{"compound": "Zn₇Ta", "space_group": "Fm-3m", "method": "optPBE-vdW", "volume [Å³/atom]": 15.7}
{"compound": "Nb₂Mg₂O₇", "space_group": "C2/m", "method": "r2SCAN", "volume [Å³/atom]": 13.4}
{"compound": "sigma-Ni₂P₂O₇", "experiment": "volume = 10.71 Å³/atom (diffraction)", "method": "r2SCAN+U", "volume [Å³/atom]": 10.4}
{"compound": "TiZr₂Sc₅N₈", "space_group": "R-3m", "method": "r2SCAN", "volume [Å³/atom]": 11.3}
{"compound": "Pt₂LaSb₂", "space_group": "P2₁/m", "method": "r2SCAN", "volume [Å³/atom]": 23.0}
{"compound": "Zr2Pd2InP", "space_group": "I-42d", "method": "PET-OMAD-S (machine-learned potential)", "volume [Å³/atom]": 19.3}
{"compound": "HRhS₂", "space_group": "Pmn2₁", "method": "HSE06+D3", "volume [Å³/atom]": 15.8}
{"compound": "Ba₃SeF₃", "space_group": "R-3", "method": "r2SCAN+rVV10", "volume [Å³/atom]": 27.5}
{"compound": "PtNiMg₄", "space_group": "I422", "method": "r2SCAN", "volume [Å³/atom]": 17.8}
{"compound": "Ti₃Ba₂Se₈", "space_group": "C2/m", "method": "MACE-MPA-0 (machine-learned potential)", "volume [Å³/atom]": 28.8}
{"compound": "IrTiGe", "space_group": "P-6m2", "method": "MACE-MPA-0 (machine-learned potential)", "volume [Å³/atom]": 15.1}
{"compound": "ZnSr₂Se₂F₂", "space_group": "P-4m2", "method": "WC", "volume [Å³/atom]": 20.2}
{"compound": "Pd₂AlCd", "space_group": "Fm-3m", "method": "PBEsol", "volume [Å³/atom]": 15.4}
{"compound": "AuSn4Sb", "space_group": "R-3m", "method": "PBEsol", "volume [Å³/atom]": 27.3}
{"compound": "AlB₂N₃", "space_group": "P-4m2", "method": "PET-OMat-S (machine-learned potential)", "volume [Å³/atom]": 7.4}
{"compound": "BaGe₃Te₄", "space_group": "Pm", "system": "+1.5% biaxial strain in the (100) plane", "method": "PBEsol", "volume [Å³/atom]": 30.5}